Calculated properties

[r²SCAN] cubic perovskite CaCsF3 (space group Pm-3m): V_zz(Cs) = 0.00 ×10²¹ V/m², V_zz(Ca) = 0.00 ×10²¹ V/m², V_zz(F) = 1.25 ×10²¹ V/m², η_Q(F) = 0.00
[r²SCAN] W2Zr3N5 (space group P-6m2), on the lattice of W2Mo3N5: near-Fermi-level density of states (DOS, window half-width ≈ 0.2 eV) = 0.207 states/eV per atom
[r2SCAN+SOC] monoclinic ScAs3S6 (space group P2_1/m), n-type carriers (remark: The undoped crystal's own electrons and holes change the coefficient by 10 μV/K or more up to 10¹⁸ per cm³ at 900 K, and the second set's often at heavier doping and lower temperature too. Those values hang on the gap, and on giving electrons and holes the same relaxation time. r2SCAN usually makes a gap too narrow. HSE06 gives these bands a gap of 1.25 eV): peak thermoelectric power factor per relaxation time at 300 K = 8.5 ×10¹⁰ W/(m K² s), peak thermoelectric power factor per relaxation time at 600 K = 17 ×10¹⁰ W/(m K² s), peak thermoelectric power factor per relaxation time at 900 K = 25 ×10¹⁰ W/(m K² s)
[MS1] orthorhombic Zn3CdS4 (space group Amm2), biaxially strained by +1.6% in the (001) plane: calculated minimum vertical band gap = 2.125 eV [expt.: Cd0.25Zn0.75S (alloy, P63mc): band gap = 3.2 eV (film, optical absorption)]
[r2SCAN+rVV10] triclinic W4Li2O8I3Br7 (space group P-1): total magnetic moment per atom = 0.00 μB per atom
[GGA-PBEsol] tetragonal GaSc3N4 (space group I4/mmm): average volume per atom = 10.8 Å³ per atom
[r²SCAN] monoclinic CaBaS2 (space group C2/m): density ρ = 3.57 g/cc, ΔE vs. competing phases = 75 meV atom⁻¹, E_coh = 4.88 eV atom⁻¹
[r²SCAN] CaFeOSe (space group Cmc21), (130) surface, ending in O over Fe: site-projected magnetic moment of the outermost Fe atoms = 3.03 μ_B
[r2SCAN and r2SCAN+rVV10] triclinic Ba4Si2Te5Se3 (space group P1) (remark: signs depend on the cell's orientation): EO coefficient r51 = -0.22 pm/V, EO coefficient r23 = -0.18 pm/V, EO coefficient r41 = 0.11 pm/V, EO coefficient r52 = -0.06 pm/V, EO coefficient r12 = 0.04 pm/V, EO coefficient r63 = 0.03 pm/V
[HISS] PtPdPb4 (space group P4/mmm) (remark: without LO-TO splitting): highest optical phonon frequency at Γ = 119 cm⁻¹
[r²SCAN] hexagonal Ca3BO3As (space group P6_3/mmc): elastic modulus c11 = 166 GPa, elastic modulus c12 = 43.5 GPa, elastic modulus c13 = 31.0 GPa, elastic modulus c33 = 105 GPa, elastic modulus c44 = 38.1 GPa
[r2SCAN+SOC] trigonal VCaRbBr6 (space group P312): total spin magnetisation (μ₀M_spin) = 0.07 T
[GGA-PBEsol] trigonal Ce2N2S (space group P-3m1): lowest zone-center optical phonon frequency (negative if imaginary) = 122.1 cm⁻¹
[BEEF-vdW] tetragonal VTaSi2P2 (space group P4mm): near-Fermi-level density of states (DOS, window half-width ≈ 0.4 eV) = 0.257 states/eV per atom
[r²SCAN] rhombohedral GaMg3Ca2 (space group R-3m): avg. Bader charge (Ca) = 1.26 e, avg. Bader charge (Ga) = -2.45 e
[r2SCAN with the gap of HSE06, with independent particles] PrN (space group R3m): imaginary refractive index k of the film at 193 nm = 1.13, thin-film refractive index (n) at λ = 193 nm = 2.71
[GW (G0W0@r2SCAN)] rhombohedral ScSbSe3 (space group R3m): calculated direct gap E_g^dir = 1.31 eV, VBM quasiparticle weight Z = 0.76, quasiparticle weight at the conduction band minimum = 0.78, calculated electronic band gap E_g with SOC included = 1.06 eV, calculated direct gap E_g,dir with spin-orbit coupling included = 1.06 eV
[r²SCAN] orthorhombic Ga2YLaCa2O8 (space group Pmc2_1): average volume per atom = 12.4 Å³ per atom
[r²SCAN] tetragonal PdRhLaGe2 (space group P4/nmm): shear modulus = 53.1 GPa, Young's modulus E = 140 GPa, Poisson's ratio = 0.32, density ρ = 8.63 g/cc, hydrostatic bulk modulus = 129 GPa, universal anisotropy index A^U = 0.24
[r2SCAN+rVV10] orthorhombic PtCaSr2 (space group Cmcm): bare plasma frequency ω_pl = 2.06 eV, √⟨v_F²⟩ = 3.70 ×10⁵ m/s, product of electrical resistivity ρ and carrier mean free path λ = 45.8 ×10⁻¹⁶ Ω m², lowest plasma frequency ω_p = 1.64 eV, ħω_p (max) = 2.36 eV, ρλ product along the best axis = 38.1 ×10⁻¹⁶ Ω m²
[GGA-PBEsol] monoclinic PbTl2HgBr4 (space group C2/m), biaxially strained by -1.5% in the (010) plane: lowest zone-center optical phonon frequency (negative if imaginary) = 14.63 cm⁻¹, average high-frequency dielectric constant = 6.514, static refractive index n(0) averaged over directions = 2.552
[GGA-PBEsol] trigonal Cu7Ag2 (space group P-31m), (11-20) surface plane, 6.8 Å thick film: work function = 4.59 eV
[r²SCAN] orthorhombic Nb2SrF11 (space group Ibam): Nb magnetic moment = 0.24 μ_B
[r2SCAN+rVV10] hexagonal TmCsS2 (space group P6_3/mmc): shear modulus = 30.2 GPa, Young's modulus E = 75.5 GPa, Poisson's ratio = 0.25, density ρ = 5.51 g/cc, hydrostatic bulk modulus = 50.0 GPa, universal anisotropy index A^U = 0.05
[Stillinger-Weber (force field)] Zn7S4Te3 (space group R3m): incompressibility = 103 GPa
[r²SCAN] cubic Ti4CuS8 (space group F-43m): bare plasma frequency ω_pl = 2.04 eV, √⟨v_F²⟩ = 2.61 ×10⁵ m/s, product of electrical resistivity ρ and carrier mean free path λ = 32.3 ×10⁻¹⁶ Ω m²
[LDA] ferroelectric TaLiO3 (space group R3c), lead incorporated on the tantalum sublattice, substituted fraction x = 1/8: total spin moment per cell = 0.999 μ_B, largest single-site spin moment (m_max) = 0.107 μ_B
[r2SCAN+rVV10 with HSE06 band edges] P4/nmm InBi(001) on R-3m Ge4As2Te7(0001) (remark: this method failed a lab check: a barrier's change between two metals on one substrate): E_F − E_v at the interface = -0.11 eV
[r²SCAN] hexagonal GaPtZr (space group P-62c): avg. Bader charge (Zr) = 1.76 e, avg. Bader charge (Pt) = -1.87 e, avg. Bader charge (Ga) = 0.11 e
[r²SCAN] tetragonal Ni18Bi3AsS16 (space group I4/mmm): Ni–S nearest-neighbor distance = 2.22 Å, Ni–As nearest-neighbor distance = 2.46 Å, Bi–Ni nearest-neighbor distance = 2.69 Å
[r2SCAN with HSE06 band edges] Mg3(BO3)2 (space group Pnnm), interstitial Mg, in the growth that favours it most (remark: further charges may be stable): defect formation energy at the valence band maximum (q = +2) = -5.54 eV, defect formation energy at the valence band maximum (q = 0) = 4.83 eV
[r²SCAN] tetragonal GaCuRh2Y4 (space group P4/mmm): electronic density of states at the Fermi level N(E_F) = 0.60 per eV per atom